We ran r2SCAN+rVV10 on Cs2LiLuBr6 (Fm-3m) and found that its total magnetic moment per atom is 0.00 μB per atom.
We ran optB88-vdW on Zr2S2SeTe (No. 156) and found that its calculated energy band gap is 0.00 eV.
We ran r²SCAN on Li5MoAs3 (No. 2) and found that its density ρ is 3.62 g/cm3, its signed distance to the hull of all other phases (positive above) is 47 meV per atom, its cohesion energy is 3.10 eV/atom and its Fermi-level density of states is 0.19 per eV per atom.
When HfCd (No. 221) is calculated with r²SCAN, the shear modulus of elasticity is 37 GPa and the Young's modulus E is 100 GPa.
When CdZrMo2S6 (No. 176) is calculated with r²SCAN, the density ρ is 4.87 g/cm3 and the cohesion energy is 4.65 eV/atom.
When copper metasilicate (CuSiO3) (No. 51) is calculated with HSE06, the calculated energy band gap is 4.57 eV. As measured, CuSiO3 (dehydrated dioptase, R-3) has a band gap of 3.52 eV (powder, 300 K, UV-VIS reflectance).
When ordered Cd0.75Zn0.25S (No. 215) is calculated with r²SCAN, the calculated energy band gap is 1.74 eV.
When Na2O2 (P-62m) is calculated with r2SCAN+rVV10, the density ρ is 2.71 g/cm3, the signed distance to the hull of all other phases (positive above) is -83 meV per atom and the cohesion energy is 3.23 eV/atom. In experiments on Na2O2 (P-62m), the density is 2.6 g/cm³ (hexagonal).
We ran r²SCAN on FeCo3AlSi (Immm) and found that its volume is 11.0 Å³/atom.
When NaBaAu2Sb2 (No. 164) is calculated with PBEsol, the density ρ is 8.28 g/cm3 and the Fermi-level density of states is 0.55 per eV per atom.
We ran r²SCAN on NaLi2Ge (Fm-3m) and found that its volume is 17.6 Å³/atom.
When CrSiSe3 (R-3) is calculated with r2SCAN+rVV10, the density ρ is 4.78 g/cm3, the signed distance to the hull of all other phases (positive above) is -26 meV per atom and the cohesion energy is 4.00 eV/atom.
We ran r2SCAN+rVV10 on Cs2PdH4 (No. 136) and found that its density ρ is 3.79 g/cm3, its signed distance to the hull of all other phases (positive above) is -23 meV per atom and its cohesion energy is 2.54 eV/atom.
When La7Pd3 (P63mc) is calculated with r²SCAN, the volume is 30.8 Å³/atom.
When Cs2GeCl6 (Fm-3m) is calculated with PET-MAD-S 1.6 (machine-learned potential), the volume is 30.6 Å³/atom. Experimentally, Cs2GeCl6 (Fm-3m) has a volume of 29.56 Å³/atom (diffraction).
We ran r²SCAN on Rb3Ni2O4 (No. 63) and found that its volume is 17.5 Å³/atom.